GW (G₀W₀@PBE) run on rocksalt SrSe, +3% biaxial strain in the (001) plane, other dimensions held finished: theoretical direct gap Eg,dir = 4.094 eV; vs experimental value: unstrained SrSe (NaCl type, Fm-3m): smallest direct gap 4.47 eV (single crystal, 2 K, direct gap at X point)
LDA run on 2H-MoTe2 in P63/mmc, sheet, 2 layers finished: theoretical direct gap Eg,dir = 1.108 eV; vs experimental value: bulk MoTe2 (P63/mmc): smallest direct gap 1.06 eV (spectroscopic ellipsometry)
GLLB-SC run on InAlN2 in P3m1 finished: theoretical direct gap Eg,dir = 2.048 eV; vs experimental value: Al0.5In0.5N (alloy, wurtzite, P63mc): optical gap 2.56 eV (film, sputtered on sapphire, degenerate n-type 10^20-10^21 cm-3, Burstein-Moss shifted)
HSE06@PBE run on wurtzite ZnO, -1% biaxial strain in the (0001) plane finished: theoretical direct gap Eg,dir = 2.575 eV; vs experimental value: unstrained ZnO (P63mc): band gap 3.37 eV (powder, 10 K, photoluminescence)
HSEsol run on MoSSe, 2D form, two layers, parallel, S over Se finished: theoretical direct gap Eg,dir = 1.619 eV
HSE06@PBE run on α-NaFeO2-type SrHfN2, (11-20) facet, 6.6 Å film finished: theoretical direct gap Eg,dir = 1.900 eV
HSE06 run on B2NP in P-6m2 finished: theoretical direct gap Eg,dir = 0.765 eV
PBE0 run on zincblende BP in F-43m finished: theoretical direct gap Eg,dir = 5.069 eV; vs experimental value: BP (F-43m): smallest direct gap 4.25 eV (film, photo- and electroreflectance)
HSE06@PBE run on zinc-blende CdS in F-43m finished: theoretical direct gap Eg,dir = 2.024 eV; vs experimental value: band gap 2.42 eV (sphalerite, 298 K)
PBE+D4 run on AlBN2 in P3m1, -2.25% uniaxial strain along [1-100], other dimensions held finished: theoretical direct gap Eg,dir = 5.218 eV
PBEsol run on Na4Br3Cl in Pm-3m, -1% biaxial strain in the (001) plane finished: theoretical direct gap Eg,dir = 4.315 eV
HSE06@PBE run on cubic double perovskite Ba2MgWO6 finished: theoretical direct gap Eg,dir = 4.770 eV
PBEsol run on SnSiO4 in Pmn21, (100) facet, 4.5 Å film (remark: doubtful: the gap is so narrow that the bands may be crossed or inverted) finished: theoretical direct gap Eg,dir = 0.018 eV
r²SCAN+D3(BJ) run on orthorhombic SiSe2, -0.75% biaxial strain in the (001) plane finished: theoretical direct gap Eg,dir = 2.272 eV
LDA run on PtSSe, 2D form, two layers, parallel, Se over Se finished: theoretical direct gap Eg,dir = 0.839 eV
mBJ run on YGaN2 in P3m1, -2.25% biaxial strain in the (11-20) plane finished: theoretical direct gap Eg,dir = 2.359 eV
HSE06 run on rutile MgF2 in P42/mnm, at 6 GPa finished: theoretical direct gap Eg,dir = 9.789 eV; vs experimental value: MgF2 (P42/mnm) at ambient pressure: band gap 12.4 eV (reflectance)
GW (G₀W₀@PBE) run on HfZrS4 in P-3m1 finished: theoretical direct gap Eg,dir = 2.401 eV
LDA run on B2PSb in R3m, +3% uniaxial strain along [0001] finished: theoretical direct gap Eg,dir = 1.578 eV
r2SCAN run on Pb3Zr2SnO9 in P4/mmm, at 4 GPa finished: theoretical direct gap Eg,dir = 2.968 eV
B3LYP run on wurtzite BAs in P63mc finished: theoretical direct gap Eg,dir = 3.552 eV; vs experimental value: BAs (F-43m): smallest direct gap 4.12 eV (298 K, ellipsometry)
rev-vdW-DF2 run on 1T-HfS2 finished: theoretical direct gap Eg,dir = 1.817 eV
PBE+D3(BJ) run on cubic SrF2 in Fm-3m, -1.6% biaxial strain in the (001) plane finished: theoretical direct gap Eg,dir = 7.100 eV
mBJ+SOC run on GeSiC2 in P-4m2, -1% uniaxial strain along [001] finished: theoretical direct gap Eg,dir = 2.535 eV